First-principles data

r2SCAN meta-GGA run on LaAuZn₃ in Cmcm finished: volume = 19.9 Å³ per atom
r2SCAN meta-GGA run on AgPdF4 in P21/c finished: volume = 13.5 Å³ per atom
r2SCAN meta-GGA run on Ti₂FeN in R3̄m finished: volume = 12.2 Å³ per atom
WC run on AuAg in R3̄m finished: volume = 17.0 Å³ per atom
DFT (PBEsol) run on Ir₂AgCu₃Al₂ in R3m, (0001) in-plane biaxial strain of -1% finished: volume = 13.1 Å³ per atom
r2SCAN+U run on KNp₆O₁₈ in P1 finished: volume = 18.1 Å³ per atom
optB88-vdW run on orthorhombic CrAs finished: volume = 15.8 Å³ per atom [experiment: volume 15.57 Å³/atom (diffraction)]
Stillinger-Weber (force field) run on ZnCd₃SSe₂Te in Cm finished: volume = 27.0 Å³ per atom
PET-OMat-S+D3(BJ) (machine-learned potential) run on SiP in P-3m1, +0.5% biaxial strain in the (0001) plane finished: volume = 19.4 Å³ per atom [experiment: unstrained SiP (Cmc21): volume 20.64 Å³/atom (293 K, diffraction)]
LAK run on CsRbHgO₂ in I4mm finished: volume = 27.1 Å³ per atom
BLYP run on Li2SrSnTeSe3 in Cm (remark: doubtful: it relaxed to a cell whose proportions differ from the given one's by over 8%) finished: volume = 30.4 Å³ per atom
HSE06 hybrid DFT run on RbZnP in P-6m2 finished: volume = 26.6 Å³ per atom